First-principles data

## Mg4FeO5 [P-1]
r2SCAN+U results
shear modulus: 92.7 GPa
Young's modulus: 233 GPa
Poisson ratio: 0.26
density: 4.07 g/cm³
hydrostatic bulk modulus: 154 GPa
universal anisotropy index: 0.98
lab value: Mg0.8Fe0.2O (alloy, rock-salt, Fm-3m): bulk modulus 158 GPa (300 K, isothermal, second-order Birch-Murnaghan fit, X-ray diffraction)

## InIrCa2N [P4/mmm]
r2SCAN results
resistivity times mean free path along worst axis: 13.8 ×10⁻¹⁶ Ω m²

## Np3PbCs4O12 [Im-3m]
r2SCAN+U results
energy above hull: 24 meV/atom
density: 7.83 g/cm³

## Pd3Ce4Sb8 [P-4m2]
r2SCAN results
density: 7.87 g/cm³
energy above competing phases: 4 meV/atom
cohesive energy: 4.18 eV/atom
states at Fermi level: 0.60 per eV per atom

## ZrCu4Te4 [I-42m]
r2SCAN+rVV10 results
energy above hull: 58 meV/atom
cohesive energy: 3.97 eV/atom
density: 6.47 g/cm³
formation energy with spin-orbit coupling: -0.353 eV/atom

## AgPbSnSbTe4 [Pmmm]
r2SCAN results
density: 7.17 g/cm³
energy above competing phases: 76 meV/atom
cohesive energy: 2.75 eV/atom
states at Fermi level: 0.20 per eV per atom

## LiTlNiF6 [P42nm]
r2SCAN+U results
sizes of spin moments (with spin-orbit coupling, Ni): 1.75 μB

## Sr4ZrPb3O12 [P-1], -0.8% biaxial strain in the (010) plane
HSE06 results
computed smallest direct gap: 2.358 eV

## hexagonal zinc indium sulfide [P-3m1]
r2SCAN+rVV10 results
bulk modulus: 39 GPa

## In3PdNa3O8 [R-3m]
HSE06 results
computed band gap: 3.30 eV

## GaMg2SbO6 [R3]
r2SCAN results
mean electron mass: 0.37 electron masses

## tetrafluoroammonium tetrafluoroborate [Pbcm]
r2SCAN+rVV10 shifted to the HSE06 gap results
refractive index at long wavelengths: 1.38
electronic permittivity: 1.89
refractive index at 589 nm: 1.38
birefringence at long wavelengths: 0.008
birefringence at 589 nm: 0.008
Abbe number: 110

## Ca3OSe2 [C2/c]
r2SCAN results
mean electron mass: 1.10 electron masses

## Pnnm RuAs2 (101)/P4/nmm LaOCl (001) interface
r2SCAN+rVV10 with HSE06 band edges results
valence offset (film less substrate): 3.11 eV
conduction offset (film less substrate): -1.49 eV

## ordered Zr0.5Ti0.5O2 [P-421m], uniaxial strain ∥ [001]: -1%
HSE06 results
computed smallest direct gap: 4.030 eV
hole mass (harmonic mean over directions): 2.381 m_e
lab value: unstrained Zr0.5Ti0.5O2 (alloy, Pbcn): band gap 3.65 eV (diffuse reflectance at room temperature)

## ZrPd7Ga2 [I4/mmm]
r2SCAN results
field gradient Vzz (Zr): -1.35 ×10²¹ V/m²
field gradient's asymmetry (Zr): 0.00
quadrupole coupling size (Zr): 5.75 MHz
highest NQR line (Zr): 1.72 MHz
field gradient Vzz (Ga): -0.98 ×10²¹ V/m²
field gradient's asymmetry (Ga): 0.00

## ErKO2 [R-3m]
r2SCAN results
nearest neighbours (Er–O): 2.27 Å
nearest neighbours (K–O): 2.77 Å

## cadmium titanate [Pmc21], In(Ti), 1 in every 8 substituted
PBEsol results
remark: doubtful: the moment doesn't fit the electron count, so bands are partly filled on this k-mesh
net spin moment of the cell: 0.888 μB
largest spin moment on one atom: 0.078 μB

## ordered Ga0.875Al0.125P [F-43m], v(P), Wyckoff 16e, fractional coordinates (0.88, 0.88, 0.88), defect formation energy minimized over allowed chemical potentials
r2SCAN with HSE06 band edges results
remark: further charges may be stable
formation energy with Fermi level in mid gap: 2.75 eV

## RbZnBe3F9 [P-6c2], holes
r2SCAN + spin-orbit coupling results
remark: The holes are so heavy that they may hop rather than move in bands, which the calculation assumes
Seebeck coefficient at 300 K (doping 1e+18 per cm³): 825 μV/K
Seebeck coefficient at 300 K (doping 1e+19 per cm³): 626 μV/K
Seebeck coefficient at 300 K (doping 1e+20 per cm³): 428 μV/K
Seebeck coefficient at 300 K (doping 1e+21 per cm³): 225 μV/K

## RuIrF6 [R-3], at 600 K
r2SCAN results
cubic forces at classical thermal displacements percent of harmonic: 24
four phonon percent of heat carrying phonons scattering: 18
tunnelling percent of conductivity: 6

## I-42m Cu2HgGeS4 (110) deposited on Pnma YScO3 (100)
r2SCAN+rVV10 results
work of separation: 0.84 J/m²
shortest distance across: 1.87 Å
interface dipole: 0.85 eV

## interface between K (110) and Ta-terminated TaN (0001) (tungsten carbide type)
r2SCAN+rVV10 results
work of separation: 1.33 J/m²
work of adhesion (at most twice the metal's surface energy): 0.265 J/m²
contact angle: 0 degrees
spacing: 3.22 Å

## Na2SnTeO6 [P-31c]
r2SCAN results
mean Bader charge (Na): 0.89 e
mean Bader charge (Sn): 2.54 e
mean Bader charge (Te): 3.38 e
mean Bader charge (O): -1.28 e

## EuRuOsP2 [I-4m2]
r2SCAN results
permittivity at 633 nm (ε1): 5.0
permittivity at 633 nm (ε2): 13

## In4AlPBi4 [I-4m2]
PET-OMAD-S (machine-learned potential) results
energy of formation: 0.05 eV per atom

## SnRh2Cr [I4/mmm], uniaxial ε_[110] = +2%, ε_⊥ = 0
rev-vdW-DF2+SOC results
density of states within about 0.4 eV of the Fermi level: 0.657 states/eV per atom
largest spin moment on one atom: 2.862 μB
largest orbital moment on one atom, in size: 0.023 μB

## NiCr4Ta5 [P4/mmm]
PET-OMat-S (machine-learned potential) results
volume: 14.8 Å³ per atom

## HgNiPuO6 [C2/c]
r2SCAN+U results
energy of formation: -1.52 eV per atom

## F-43m CdTe (100) deposited on P42/mnm MgF2 (100), fit 2
r2SCAN+rVV10 results
work of separation: 0.335 J/m²
shortest distance across: 2.42 Å
interface dipole: -0.427 eV

## PbSrSSe [R3m]
r2SCAN results
bulk modulus: 51 GPa

## RhHfAs [Pnma]
r2SCAN results
bulk modulus: 196 GPa